Ca3ReO6 in P2_1/c, no. 14, Ta substitutional on Re, 1/4 substitution by GGA-PBEsol -> average DOS within approximately ±0.4 eV of the Fermi level 0.370 states/eV per atom, near-EF spin polarization 34.98 %, net spin magnetization integrated over the cell 1.911 μB, maximum atom-resolved spin moment 0.321 μB
Sc2Nb4Ga3C3 in C2/c, no. 15 by r²SCAN -> shortest Nb–C bond length 2.15 Å, shortest Sc–C bond length 2.31 Å, shortest Nb–Ga bond length 2.80 Å
o-HfO2 in Pca2_1, no. 29, Sr substitutional on Hf paired with a Zr substitutional on Hf by PBE0 (remark: the host may rearrange around Sr_Hf–Zr_Hf(+1)) -> (+/0) thermodynamic transition level above the valence band edge 1.07 eV
ZrNi3Zn2 in P-3m1, no. 164, (10-10) surface plane, 10.8 Å thin film by GGA-PBEsol -> surface formation energy 2.0 J m-2
ThNiCuSi2 in I-4m2 by GGA-PBEsol -> magnetization M 0.0 μB/atom
Sc8C5 in C2/m, no. 12 by r²SCAN -> elastic stiffness C46 0.5 GPa
La4IrPSe2 in P2/m, no. 10 by r²SCAN+rVV10 -> reflectivity at 450 nm 38 %, reflectivity at 550 nm 34 %, reflectivity at 633 nm 28 %, reflectivity at 650 nm 27 %
CrMn6Co5 in Cmmm, no. 65 by r²SCAN -> magnetization M 1.8 μB/atom
Pb2Cu(OH)2Br3 in I4_1/acd, no. 142 by r²SCAN+rVV10 -> shortest O–H bond length 0.97 Å, shortest Pb–O bond length 2.39 Å, shortest Cu–Br bond length 2.43 Å
RhPd3Ge4 in Pm, no. 6 by r²SCAN -> zz component of the Rh electric-field-gradient tensor in its principal axis system -2.82 ×10²¹ V/m², ηQ(Rh) 0.18
Ag3RuO3F3 in R3, no. 146 by r²SCAN -> Bader partial charge averaged over Ag sites 0.85 e, Bader partial charge averaged over Ru sites 2.20 e, Bader partial charge averaged over O sites -0.86 e, Bader partial charge averaged over F sites -0.72 e
alpha-quartz SiO2 by r²SCAN -> volume 13 Å3/atom [measured: volume 12.55 Å³/atom (diffraction)]
Co2NiCu in R-3m, no. 166 by r²SCAN -> absorption cross section per unit volume of a small sphere in water from 400 to 700 nm 15 μm²/μm³, absorption cross section per unit volume of a small sphere in water from 700 to 1350 nm 4.1 μm²/μm³
K2Zn(CN)4 in Fd-3m, no. 227 by optB86b-vdW -> C33 26.2 GPa, C44 2.9 GPa, C66 2.9 GPa
Cs2GeCl5F in I4mm, no. 107 by r²SCAN+rVV10 shifted to the HSE06 gap -> photon energy hν at the 1 per micron onset of direct absorption 4.40 eV, calculated onset–gap separation (E_onset − E_gap) 0.53 eV, photon energy hν at the 10 per micron onset of direct absorption 5.00 eV, coefficient of direct absorption for 589 nm light 0.00 per μm, ideal solar cell efficiency η (thickness L = 0.5 μm, direct absorption) 0.0 %
D03 Fe3Ga, double counting: fixed, bands: pbesol, kelvin: 600 by PBEsol+DMFT at 600 K with a fixed double counting -> relative DMFT spectral weight of the magnetic ions at the poorer gap edge (taken as 0 for no gap or a gap set by a wide band) 0.00 %, DMFT average long-lived local moment per Fe atom 1.56 μB
Ba2PtSi in P2_1/m, no. 11 by r²SCAN -> DOS at EF with SOC 0.45 per eV per atom
ordered GaAs0.875P0.125 in F-43m, no. 216, O substitutional on P by r²SCAN with HSE06 band edges -> no. of unpaired e⁻ (charge +1) 0.00, no. of unpaired e⁻ (charge 0) 1, no. of unpaired e⁻ (charge -1) 0.00
Ti3S5Te in P31m, no. 157, using the Hf3S5Te cell parameters by vdW-DF-cx -> calculated Eg 0.2 eV
In3O3(BO3) in P6_3/m, no. 176, (10-10) surface plane by r²SCAN -> surface formation energy 0.9 J m-2
Hf2Pt4Zn3 in C2/m, no. 12 by r²SCAN -> calculated band-gap energy (incl. SOC) 0.00 eV
AuSnBi in F-43m, no. 216 by PBEsol+SOC -> lowest optical phonon frequency at Γ (imaginary shown as negative) 86.44 cm⁻¹
Nb6Mo in R-3 by vdW-DF-cx -> average DOS within approximately ±0.2 eV of the Fermi level 1.211 states/eV per atom
Gd2O3 in R-3c, no. 167 by HSE -> magnetization M 2.8 μB/atom